Computed values

Formula; Space group; System; Theory; Result; experiment
Ba2ZrHfO6; Fm-3m; in the Ba2ZrTiO6 lattice; AM05; calculated smallest direct gap 3.410 eV; -
tetragonal SiS2; I-42d; -; r²SCAN; "highest vibration at Γ, without the longitudinal shift 546 cm⁻¹; strongest Raman line between 120 and 400 cm⁻¹ 315 cm⁻¹; scattering efficiency of the strongest Raman line between 120 and 400 cm⁻¹ 852.2 10⁻⁹ per cm and steradian; scattering efficiency of all the Raman lines between 120 and 400 cm⁻¹, longitudinal ones aside 1250.5 10⁻⁹ per cm and steradian; share of the strongest Raman line between 120 and 400 cm⁻¹ in the spectrum's area 66 %"; SiS2 (bulk chain structure of edge-sharing tetrahedra, Ibam): highest zone-centre phonon 630 cm⁻¹ (Raman)
Sc3GaO6; R3; +2.4% uniaxial strain parallel to [1-100]; MACE-MPA-0 (machine-learned potential); "energy relative to the unstrained cell 4.022 meV/atom; uniaxial stress, positive in tension 4.634 GPa"; -
K3NaCu4Mo4N8; I-4m2; at a pressure of 6 GPa; GGA-PBE; calculated band gap 0.00 eV; -
ScCr2Si6; C222; -; r²SCAN; "density 4.43 g/cm³; energy above competing phases 211 meV/atom; cohesive energy 4.49 eV/atom; states at Fermi level 0.30 per eV per atom"; -
Cs2AgBiCl6 double perovskite; Fm-3m; -; r2SCAN+rVV10; net moment 0.00 μB/atom; -
GdFeH6; R-3m; -; r²SCAN; "highest vibration at Γ, without the longitudinal shift 1928 cm⁻¹; lowest optical vibration -68 cm⁻¹"; -
ZnAl3ZrN5; R3m; -; HSE; calculated least direct gap 3.86 eV; -
SrMg2Si2; I4/mmm; -; r²SCAN; calculated band gap 0.00 eV; -
Ba2Cu4O5Br2; I4/m; -; r2SCAN+rVV10; volume 19.2 Å³/atom; -
Sr2Cd2As3; C2/m; -; r2SCAN+rVV10; "density 5.69 g/cm³; energy above competing phases 2 meV/atom; cohesive energy 3.18 eV/atom"; -
anosovite-type tritantalum pentanitride; -; -; r2SCAN+rVV10; "bulk modulus 264 GPa; shear modulus 109 GPa; Young's modulus 286 GPa"; -